{"compound": "ScPtCu", "space_group": "Cmcm", "method": "DFT (r2SCAN)", "modulus of the copper nuclear quadrupole coupling e²Qq/h [MHz]": 7.58, "highest pure quadrupole resonance frequency of copper [MHz]": 3.81}
{"compound": "monoclinic AgAu8Sn2", "space_group": "C2/m", "system": "-0.5% uniaxial strain along [100]", "method": "DFT-PBEsol", "DOS within ~0.4 eV of E_F [states/eV per atom]": 0.294, "elastic strain energy [meV/atom]": 0.070, "uniaxial stress (+ tensile, − compressive) [GPa]": -0.284}
{"compound": "monoclinic PTe5Y5", "space_group": "C2/m", "system": "(001) slab, top layer Te, then Y and Te and, on the other side, top layer Te, then Te and Y", "method": "r2SCAN+rVV10", "surface energy averaged over both terminations [J/m²]": 0.77, "mean tensile surface stress averaged over in-plane directions [N/m]": 0.7}
{"compound": "orthorhombic AuCdCsS2", "space_group": "Cmme", "method": "r2SCAN+rVV10 shifted to the HSE06 gap", "refractive index at 589 nm for light polarized along a": 2.39, "b-axis refractive index at 589 nm": 2.34, "refractive index along the c axis at 589 nm": 2.41}
{"compound": "monoclinic MoO12W3", "space_group": "Pm", "method": "DFT (r2SCAN)", "V/N [Å^3/atom]": 14}
{"compound": "rhombohedral SSnY2", "space_group": "R-3m", "method": "DFT (r2SCAN)", "N(E_F) with SOC [per eV per atom]": 0.38}
{"compound": "triclinic C22H16Cl2CuN8O8", "space_group": "P-1", "method": "r2SCAN+rVV10", "EFG V_zz (Cu) [×10²¹ V/m²]": -10.3, "quadrupole asymmetry parameter for copper": 0.12, "modulus of the copper nuclear quadrupole coupling e²Qq/h [MHz]": 55.0, "highest pure quadrupole resonance frequency of copper [MHz]": 27.6, "EFG V_zz (Cl) [×10²¹ V/m²]": 0.90, "quadrupole asymmetry parameter for chlorine": 0.57}
{"compound": "tetragonal AgSe2Y", "space_group": "P-421m", "method": "hybrid DFT (HSE06)", "ion-clamped dielectric constant": 7.33, "real part of the refractive index": 2.71, "optical birefringence": 0.123, "below-bandgap Fresnel reflectance": 0.212, "electronic polarizability α_e [Å³ per formula unit]": 15.9}
{"compound": "orthorhombic MoVW2", "space_group": "Immm", "method": "DFT (r2SCAN)", "Re(ε) at 633 nm": -0.52, "ε_2 at 633 nm": 26}
{"compound": "tetragonal Al4C2SSe", "space_group": "I-4", "system": "electron carriers", "method": "r2SCAN with spin–orbit coupling", "maximum power factor per unit relaxation time (PF/τ) for Seebeck magnitudes ≥ 100 μV/K at 300 K [×10¹⁰ W/(m K² s)]": 2.5, "maximum power factor per unit relaxation time (PF/τ) for Seebeck magnitudes ≥ 100 μV/K at 600 K [×10¹⁰ W/(m K² s)]": 11, "maximum power factor per unit relaxation time (PF/τ) for Seebeck magnitudes ≥ 100 μV/K at 900 K [×10¹⁰ W/(m K² s)]": 23}
{"compound": "monoclinic C12H22O2", "space_group": "P21", "method": "r2SCAN with spin–orbit coupling", "energy separation of the spin-split valence bands [meV]": 0.00, "spin-orbit-induced spin splitting in the conduction band [meV]": 0.00}
{"compound": "orthorhombic As2BaIr", "space_group": "Cmcm", "system": "(001) slab, 4.5 Å film", "method": "r2SCAN+D3(BJ)", "DOS within ~0.2 eV of E_F [states/eV per atom]": 0.479}
{"compound": "Si-N glass (44 at.% N, balance Si, ρ = 2.637 g/cm³)", "method": "r2SCAN+rVV10", "remark": "a learned potential made the glass", "Young's modulus [GPa]": 185.927, "bond length averaged over all bonds [angstrom]": 1.910, "per-atom formation energy [eV/atom]": -0.707, "pressure [GPa]": -3.371}
{"compound": "orthorhombic Ca2Sr", "space_group": "Pmmn", "method": "DFT (r2SCAN)", "number of interstitial electrons per formula unit": 0.08}
{"compound": "Ti2V3B6", "space_group": "Cmmm", "method": "DFT (r2SCAN)", "formation energy [eV/atom]": -0.9}
{"compound": "monoclinic MoNb3Te8", "space_group": "Pm", "method": "r2SCAN+rVV10", "N(E_F) with SOC [per eV per atom]": 0.21}
{"compound": "NaCuF5", "space_group": "C2/c", "method": "r2SCAN shifted to the HSE06 gap", "theoretical E_onset − E_g [eV]": 0.09, "threshold energy for direct absorption of 10 per micrometer [eV]": 2.50, "direct absorption coefficient at 589 nm [per μm]": 0.00, "η_max of an ideal 0.5 μm thick solar cell (direct transitions only) [%]": 12.0}
{"compound": "hexagonal AgNiSe2", "space_group": "P63/mmc", "method": "DFT (r2SCAN)", "Re(ε) at 633 nm": 9.6, "ε_2 at 633 nm": 10}
{"compound": "tetragonal Ge2Ti2W", "space_group": "P4/mbm", "method": "DFT (r2SCAN)", "first-neighbor distance r(Ge–Ge) [angstrom]": 2.49, "nearest-neighbour Ti–Ge distance [angstrom]": 2.55, "nearest-neighbour W–Ge distance [angstrom]": 2.59}
{"compound": "cubic CoCs2F6", "space_group": "Fm-3m", "method": "hybrid DFT (HSE06)", "theoretical smallest valence-to-conduction band separation at the same k-point [eV]": 3.87}
{"compound": "orthorhombic AsC6Fe4GeTi6", "space_group": "Pmm2", "system": "double counting: fixed, bands: r2scan, kelvin: 600", "method": "r2SCAN+DMFT at 600 K with a fixed double counting", "share of the density of states projected onto magnetic ions at the poorer gap edge in dynamical mean-field theory (0 if there is no gap or a wide band sets it) [%]": 0.00}
{"compound": "cubic AuLi2Sn", "space_group": "F-43m", "system": "wavelength: 633, thickness: 10", "method": "DFT-PBEsol", "difference in %R between polarizations (λ = 633 nm) [points]": 0}
{"compound": "monoclinic CoP4Pt", "space_group": "P21/c", "method": "DFT (r2SCAN)", "magnetic moment per atom [Bohr magnetons per atom]": 0.0}
{"compound": "hexagonal Co3MnTi2", "space_group": "P63/mmc", "method": "DFT (r2SCAN)", "magnetic moment per atom [Bohr magnetons per atom]": 0.7}
{"compound": "cubic AlN", "space_group": "P4332", "method": "DFT (r2SCAN)", "V/N [Å^3/atom]": 16, "experiment": "AlN (P63mc): volume 10.43 Å³/atom (diffraction)"}
{"compound": "cubic NbO4Y", "space_group": "F-43m", "method": "hybrid DFT (HSE06)", "theoretical direct gap E_g,dir [eV]": 6.141, "Hill-averaged shear modulus G_H [GPa]": 10.07, "isotropic Young's modulus in the Voigt–Reuss–Hill (VRH) scheme [GPa]": 28.80, "second-order elastic constant C11 [GPa]": 77.93, "second-order elastic constant C12 [GPa]": 64.78, "second-order elastic constant C44 [GPa]": 13.39, "experiment": "NbO4Y (C2/c): optical gap 4.3 eV (luminescence excitation spectrum)"}
{"compound": "stannite Cu2CdSnSe4", "space_group": "I-42m", "system": "Ti substituting for Cu, 1 in 10", "method": "hybrid DFT (HSE06)", "remark": "doubtful: the moment doesn't fit the electron count, so bands are partly filled on this k-mesh", "theoretical max. energy gap near E_F [eV]": 0.414, "theoretical gap between the highest occupied and lowest unoccupied levels [eV]": 0.000, "net spin magnetic moment per cell [μ_B]": 1.75, "max. atomic spin moment m_s [μ_B]": 1.553, "experiment": "undoped Cu2CdSnSe4 (tetragonal, I-42m): band gap 0.96 eV"}
{"compound": "tetragonal In5IrYb", "space_group": "P4/mmm", "method": "DFT (r2SCAN)", "imaginary dielectric function ε_2 (interband only) at 0.5 eV": 51, "imaginary dielectric function ε_2 (interband only) at 0.75 eV": 43, "imaginary dielectric function ε_2 (interband only) at 1 eV": 33, "imaginary dielectric function ε_2 (interband only) at 1.25 eV": 29, "imaginary dielectric function ε_2 (interband only) at 1.5 eV": 28, "imaginary dielectric function ε_2 (interband only) at 2 eV": 23}
{"compound": "monoclinic CoScSi2Zr", "space_group": "C2/m", "method": "DFT (r2SCAN)", "remark": "the magnetic order is undecided", "largest local moment [μ_B]": 0.63, "saturation magnetic polarisation J_s [T]": 0.07, "spin polarization ratio at the Fermi energy (absolute value) [%]": 27, "E(lowest non-FM order) − E(FM) [meV per magnetic atom]": 0.0}
{"compound": "tetragonal BeN4Si2Zn", "space_group": "I-4", "system": "Al substitutional on Si, site 2d at 0 0.5 0.75", "method": "r2SCAN with HSE06 band edges", "remark": "further charges may be stable", "number of unpaired electrons in the 0 charge state": 1, "number of unpaired electrons in the -1 charge state": 0.00}
{"compound": "Sr4Ca4Mn7TiO24", "space_group": "Cm", "method": "r2SCAN+U", "n-type DOS effective mass [m₀]": 1.7, "effective conduction band density of states (300 K) [cm⁻³]": 5.7e+19, "energy separation to the next conduction band of the same spin [eV]": 0.00, "energy distance to the bottom of the conduction band of opposite spin [eV]": 0.00, "effective mass (holes) [m₀]": 1.7, "density of states effective mass of holes [m₀]": 2.4}
{"compound": "cubic perovskite BaMoO3", "method": "hybrid DFT (HSE06)", "frequency of the lowest Γ-point optical mode (negative values denote imaginary frequencies) [cm-1]": 143.7}